Simulation summary

Calculations on mixed-valence perovskite AuCsI3 with r2SCAN + SOC (remark: The undoped crystal's own electrons and holes change the coefficient by 10 μV/K or more up to 10¹⁹ per cm³ at 600 K and up to 10¹⁹ at 900 K, and the second set's often at heavier doping and lower temperature too. Those values, of which some even have their sign reversed, hang on the gap, and on giving electrons and holes the same relaxation time. r2SCAN usually makes a gap too narrow. HSE06 gives these bands a gap of 0.73 eV) yield a undoped Seebeck coefficient (a, 300 K) of -61 μV/K, a undoped Seebeck coefficient (a, 600 K) of -65 μV/K, a undoped Seebeck coefficient (a, 900 K) of -75 μV/K, a undoped Seebeck coefficient (c, 300 K) of 891 μV/K, a undoped Seebeck coefficient (c, 600 K) of 569 μV/K and a undoped Seebeck coefficient (c, 900 K) of 429 μV/K.
With HSE, we obtain for AuInLiY [F-43m] (in the LiYAuAl lattice) a computed smallest direct gap of 1.423 eV.
Measurements on In0.75Ga0.25P (P63mc) find a band gap of 1.6 eV (nanostructure, 10 K, photoluminescence assigned to band-to-band emission). Calculations on In3GaP4 [P-43m] with HSE yield a computed band gap of 1.57 eV.
Calculations on HfPtRuSi2 [I-4m2] with OFR2 yield a density of states within about 0.2 eV of the Fermi level of 0.360 states/eV per atom.
With r2SCAN+U, we obtain for KNiH9C2O10 [P-1] an electron density of states mass of 9.5 m_e, an effective density of conduction states at 300 K of 7.4e+20 per cm³, a distance to the next conduction band of its spin of 0.01 eV, a distance to the conduction bottom of the other spin of 0.71 eV, a hole mass of 2.8 m_e and a hole density of states mass of 2.1 m_e.
Calculations on GeMg2N4Ti [Pmn21] with r²SCAN yield a quadrupole coupling size (Ti) of 22.3 MHz, a highest NQR line (Ti) of 4.47 MHz, a field gradient Vzz (Ge) of 1.51 ×10²¹ V/m², a field gradient's asymmetry (Ge) of 0.56, a quadrupole coupling size (Ge) of 7.14 MHz and a highest NQR line (Ge) of 1.16 MHz.
With r²SCAN, we obtain for VPt [P4/mmm] a reflectance (450 nm) of 61 %, a reflectance (550 nm) of 63 %, a reflectance (633 nm) of 61 % and a reflectance (650 nm) of 60 %.
Calculations on Ca2Ge3PtZn4 [P-4m2] with r²SCAN yield a reflectance (450 nm) of 51 %, a reflectance (550 nm) of 48 %, a reflectance (633 nm) of 46 % and a reflectance (650 nm) of 44 %.
Calculations on Ba2CuF14MgMn2 [P-1] with r2SCAN+U yield an elastic constant (C11) of 89.6 GPa, an elastic constant (C12) of 46.0 GPa, an elastic constant (C13) of 37.0 GPa, an elastic constant (C22) of 79.0 GPa, an elastic constant (C23) of 32.3 GPa and an elastic constant (C33) of 123 GPa.
Calculations on Au2CaLaSb2 [P63/mmc] with r2SCAN+rVV10 yield a reflectance (450 nm) of 47 %, a reflectance (550 nm) of 37 %, a reflectance (633 nm) of 37 % and a reflectance (650 nm) of 38 %.
Calculations on Ca2Rh3Sn5 [Cmc21] with r²SCAN yield a resistivity times mean free path along worst axis of 43.3 ×10⁻¹⁶ Ω m².
With r²SCAN, we obtain for Ag2Ba4Mg3 [C2/m] an electrons per atom (filled shells, Ba 5p) of 6.0, a band centre from the Fermi level (filled shells, Ba 5p) of -14.46 eV, an electrons per atom (filled shells, Ag 4d) of 9.9 and a band centre from the Fermi level (filled shells, Ag 4d) of -5.00 eV.
With r²SCAN, we obtain for Hf3Mo2Pt [P-3m1] a states at the Fermi level per eV per atom of its element (Hf 5d) of 0.42, a states at the Fermi level per eV per atom of its element (Mo 4d) of 1.11 and a states at the Fermi level per eV per atom of its element (Pt 5d) of 0.16.
Calculations on HfS6Sn3Te2 [P3m1] with rVV10 yield a lowest optical phonon at the zone centre (negative if imaginary) of 15.04 cm⁻¹.
With r2SCAN+rVV10 with HSE06 band edges, we obtain for a vacancy on the selenium sublattice (V_Se) in Cu2GaInSe2Te2 [C2] (growth conditions giving the lowest defect formation energy) a formation energy with Fermi level at valence band top (charge 0) of 1.48 eV, a formation energy with Fermi level at valence band top (charge -1) of 2.66 eV and a formation energy with Fermi level at valence band top (charge -2) of 3.65 eV.
With r2SCAN+rVV10, we obtain for RbScTe2 [P63/mmc] a volume of 33.6 Å³/atom.
Experiment gives O2Ti (anatase, I41/amd) a smallest direct gap of 3.98 eV (experiment quoted from earlier work) and a band gap of 3.2 eV (bulk). With HSE, we obtain for O2Ti [Pnma] a computed least direct gap of 4.45 eV and a computed band gap with spin-orbit coupling of 4.41 eV.
Calculations on the (001) surface of CuBi [Pmma] (ending in Bi over Bi and Cu) with r2SCAN+rVV10 yield a cleavage energy of 29.9 meV/Å² and a tensile surface stress averaged over directions of 0.1 N/m.
With r²SCAN, we obtain for Co14NiPd [Amm2] a resistivity times mean free path along worst axis of 9.58 ×10⁻¹⁶ Ω m² and a spin polarisation of current of 71 %.
With r²SCAN, we obtain for Sn4As3 [R-3m] a plasma energy of 5.0 eV, a root mean square Fermi speed of 0.91 ×10⁶ m/s, a states of both spins at Fermi level of 0.29 per eV per atom, an electron phonon coupling lambda of 0.48, a transport electron phonon coupling of 0.50 and a phonon energy below which half of the transport coupling lies of 12 meV.
With r²SCAN, we obtain for AlO5ScTi [Pnma] a formation energy of -3.46 eV/atom.
With r2SCAN+U, we obtain for CoRuAsO6 [P-31c] a Neel temperature of 29 K, a mean field temperature of 185 K and a Curie Weiss temperature of -393 K.
With HSE, we obtain for Bi2CuIrO8 [Cmmm] a sizes of the largest moments within atomic spheres (Cu) of 0.72 μB and a sizes of the largest moments within atomic spheres (Ir) of 0.61 μB.
Calculations on a vacancy on the silicon sublattice (V_Si) in tetragonal S2Si [I-42d] with r2SCAN with HSE06 band edges (remark: further charges may be stable) yield a transition level above valence band (-2/-3) of 3.73 eV, a transition level below conduction band (-2/-3) of 0.47 eV, a transition level above valence band (-3/-4) of 3.81 eV and a transition level below conduction band (-3/-4) of 0.40 eV.
Calculations on the (0001) surface of Dy2PdZn16 [R3m] with r²SCAN (remark: on the DyZn3 side of (0001), C next to Dy, H to Dy and Zn) yield a barrier to splitting adsorbed CH4 in r2SCAN of 1.42 eV, a barrier to splitting gaseous CH4 in r2SCAN of 1.245 eV and a transition-state energy for splitting CH4 in r2SCAN of 1.25 eV.
With r²SCAN, we obtain for O3SrZr [R-3] an elastic constant (C15) of 15.3 GPa.
With r2SCAN with HSE06's shift, we obtain for a-InGeSe (atomic ratio In:Ge:Se = 10:38:52) (remark: a learned potential made the glass) a refractive index at 1550 nm of 3.486.
Calculations on AsCuHfSi [P4/nmm] with r²SCAN yield a shear modulus of 81 GPa and a Young's modulus of 203 GPa.
Calculations on Mg3NiSi3 [C2/m] with r²SCAN yield a states at the Fermi level of 0.29 per eV per atom.
With r²SCAN, we obtain for SrAgBi [P63mc] (on the lattice of CaAgBi) a lowest optical phonon at the zone centre (negative if imaginary) of 63.15 cm⁻¹.
Experimentally, As6Eu5Sn2 (Pbam) has a volume of 27.68 Å³/atom (150 K, diffraction). Calculations on As6Eu5Sn2 [Pbam] with r2SCAN+rVV10 yield a volume of 26.9 Å³/atom.
Calculations on B2EuIr2 [Fddd] with r²SCAN yield a sizes of spin moments (with spin-orbit coupling, Eu) of 6.66 μB and a net spin moment (with spin-orbit coupling) of 6.84 μB per formula unit.